| Formula | Space group | Case | Functional | Volume [Å³/atom] | experimental value |
|---|---|---|---|---|---|
| Mg₄Nb₂S₉ | P6₃/m, #176 | - | MACE-MPA-0+D3(BJ) (machine-learned potential) | 20.3 | - |
| Mo3RuIrPt | Amm2 | -2.4% uniaxial strain along [001] | PET-OMat-S (machine-learned potential) | 14.9 | - |
| MnFeNi₆ | P4/mmm, #123 | at 2 GPa | MACE-MPA-0 (machine-learned potential) | 11.2 | - |
| Co₃Ni | Pmma, #51 | - | r2SCAN | 10.6 | - |
| Sc₂IrPt₃Ge₄ | P4̄m2, #115 | - | r2SCAN | 17.3 | - |
| RbCrUO₆(NO₃) | P2₁/c, #14 | - | r2SCAN | 17.1 | - |
| HfGe | Fm3̄m, #225 | - | r2SCAN | 19.9 | - |
| GaS | R3̄m, #166 | +1.2% uniaxial deformation along [112̄0] | rev-vdW-DF2 | 22.0 | unstrained GaS (P63/mmc): volume 21.57 Å³/atom (diffraction) |
| smithsonite (ZnCO₃) | R3̄c, #167 | - | HSE06 | 9.5 | volume 9.39 Å³/atom (diffraction) |
| Rh₆Zn₅Ga | C2/m, #12 | - | r2SCAN | 13.3 | - |
| Bi₂Zr₂O₇ | P2₁2₁2₁, #19 | - | r2SCAN | 15.0 | - |
| lonsdaleite (C) | P6₃/mmc, #194 | - | AIREBO (force field) | 5.6 | volume 5.56 Å³/atom (diffraction) |
| Te₂SeO₇ | Pmn2₁, #31 | - | r2SCAN+rVV10 | 15.1 | - |
| KCuAlF₆ | Pnma, #62 | - | r2SCAN | 12.6 | - |
| Nb₅Mn₄Ru | P4/mmm, #123 | - | PBEsol | 14.2 | - |
| SrU₂S₅ | P2₁/c, #14 | - | r2SCAN | 23.0 | - |
| Ag₅Sn | R32, #155 | - | r2SCAN | 18.2 | - |
| AgCu3O4 | P42/m | - | r2SCAN+U | 10.9 | - |
| VW | Fd3̄m, #227 | - | LDA | 14.0 | - |
| LaPd₂Al₂ | I4/mmm, #139 | - | r2SCAN | 19.9 | - |
| Zn₄SnSe₅ | I4/mmm, #139 | - | PBEsol | 20.0 | - |
| TaNbWMo | I4/mmm | - | HSE12s | 16.5 | - |
| InCl₂ | Pnna, #52 | - | r2SCAN+rVV10 | 30.1 | - |
| Al₄SnSiS₂ | I4̄, #82 | - | r2SCAN | 23.2 | - |
| Pb₂CaAsBr₂Cl | P4/mmm, #123 | - | PET-OMAD-S (machine-learned potential) | 30.5 | - |
| La₂AgSn | Fm3̄m, #225 | - | r2SCAN | 29.6 | - |
| KYPdCl₆ | P312, #149 | - | r2SCAN+rVV10 | 28.7 | - |
| Ge₂Se₃ | P2₁/c, #14 | - | optB86b-vdW | 26.1 | - |
| Pd₈ZnSe₂ | Cm, #8 | - | r2SCAN | 15.7 | - |
| NiSi₂P₃ | Imm2, #44 | +3% uniaxial deformation along [001] | PBEsol | 17.2 | - |
| GaSn4Bi | R-3m | no spin | r2SCAN | 33.7 | - |
| TiPd5 | Cmmm | - | LDA | 14.2 | - |